Computed values

With DFT-HSE06, we obtain for RbK3Na2As2 [P3m1] (-3% uniaxial strain along [11-20]) a min. optical phonon freq. at Γ (imag. as negative) of 49.40 1/cm.

Calculations on CdAs2PbO6 [R3] with SevenNet-l3i5 (machine-learned potential) yield a min. optical phonon freq. at Γ (imag. as negative) of 38.25 1/cm.

Calculations on wolframite-type NiMoO4 [P2/c] (-3% biaxial strain in the (001) plane) with DFT-PBEsol (remark: not the ground state) yield a min. optical phonon freq. at Γ (imag. as negative) of 109.7 1/cm.

With SevenNet-l3i5 (machine-learned potential), we obtain for LaYCu2O4 [P-3m1] a min. optical phonon freq. at Γ (imag. as negative) of 34.86 1/cm.

With rev-vdW-DF2, we obtain for TaSnSe2 [P-6m2] (-1.5% [1-100] uniaxial strain) a min. optical phonon freq. at Γ (imag. as negative) of 27.13 1/cm.

With SevenNet-0 (machine-learned potential), we obtain for In3Al2P3Sb2 [R3m] (shear strain of +0.75% between the [11-20] and [0001] directions) a min. optical phonon freq. at Γ (imag. as negative) of 26.40 1/cm.

Calculations on a two-dimensional (2D) nanosheet of TiS2 (biaxial in-plane strain ε = +3%) with SevenNet-l3i5 (machine-learned potential) yield a min. optical phonon freq. at Γ (imag. as negative) of 127.6 1/cm.

Calculations on Au4Ag2ZnCd [I4/mmm] with PET-MAD-S 1.6 (machine-learned potential) yield a min. optical phonon freq. at Γ (imag. as negative) of 50.29 1/cm.

With PET-OMAD-S (machine-learned potential), we obtain for In5GaS8 [I-4] (under 2 GPa pressure) a min. optical phonon freq. at Γ (imag. as negative) of 26.35 1/cm.

Calculations on Ag2CuSbTe4 [I-42m] with DFT (LDA) yield a min. optical phonon freq. at Γ (imag. as negative) of 38.86 1/cm.

Calculations on CV2 [P-3m1] (+1% [0001] uniaxial strain) with DFT-r2SCAN yield a min. optical phonon freq. at Γ (imag. as negative) of 215.8 1/cm.

With DFT-PBEsol, we obtain for HfAs [P4/nmm] a min. optical phonon freq. at Γ (imag. as negative) of 57.89 1/cm, a phonon contribution to the basal-plane electrical resistivity at room temperature of 18.70 μΩ-cm, a phonon-limited resistivity along the c axis at room temperature of 54.96 μΩ-cm, a λep of 0.541 and a 300 K electron mean free path of 5.346 nm.

With DFT-PBEsol, we obtain for K2H6GeO6 [R-3] (on the lattice of K2H6PbO6) (remark: doubtful: it relaxed to a cell whose proportions differ from the given one's by over 8%) a min. optical phonon freq. at Γ (imag. as negative) of 82.99 1/cm, an average ε∞ of 2.631, a n∞ (orientational average) of 1.622 and a refractive index difference ne − no of 0.026.

With DFT-PBEsol, we obtain for InSb2O4Br [P4/mmm] a min. optical phonon freq. at Γ (imag. as negative) of 56.74 1/cm.

With PBE0, we obtain for Na2AgCl3 [Immm] (+2% biaxial strain parallel to (001)) a min. optical phonon freq. at Γ (imag. as negative) of 48.80 1/cm.

With DFT-HSE06, we obtain for SrMg2P2 [I4/mmm] a min. optical phonon freq. at Γ (imag. as negative) of 48.33 1/cm.

With DFT-PBEsol, we obtain for ScSi2 [Cmcm] a min. optical phonon freq. at Γ (imag. as negative) of 160.4 1/cm.

With PET-OMAD-S (machine-learned potential), we obtain for Ba2Ge [Fm-3m] a min. optical phonon freq. at Γ (imag. as negative) of 87.91 1/cm.

With DFT-r2SCAN, we obtain for Ti3InB [Pm-3m] a min. optical phonon freq. at Γ (imag. as negative) of 154.2 1/cm.

Calculations on YNi4Ga [Cmmm] (keeping the YNi4Si lattice) with HISS yield a min. optical phonon freq. at Γ (imag. as negative) of 106.6 1/cm.

Calculations on orthorhombic YAlO3 (-1.2% [100] uniaxial strain) with r2SCAN+D3(BJ) yield a min. optical phonon freq. at Γ (imag. as negative) of 131.2 1/cm, an average ε∞ of 3.857 and a n∞ (orientational average) of 1.964. In experiments on unstrained YAlO3 (Pnma), the refractive index is 1.95 (single crystal, at 370 nm, Ce-activated). In experiments on unstrained YAlO3 (orthorhombic distorted perovskite (Pbnm), Pnma), the electronic permittivity is 3.677 (single crystal, along a, 300 K, spectroscopic ellipsometry).

With DFT-PBEsol, we obtain for Cu2HgSiSe4 [I-42m] (-3% biaxial strain parallel to (001)) a min. optical phonon freq. at Γ (imag. as negative) of 34.43 1/cm.

With Stillinger-Weber (force field), we obtain for Hg4CdSe2Te3 [Imm2] a min. optical phonon freq. at Γ (imag. as negative) of 32.35 1/cm.

Calculations on Ba2CaPbS4 [P2/m] with DFT-PBEsol yield a min. optical phonon freq. at Γ (imag. as negative) of 50.12 1/cm, an average ε∞ of 6.353 and a n∞ (orientational average) of 2.521.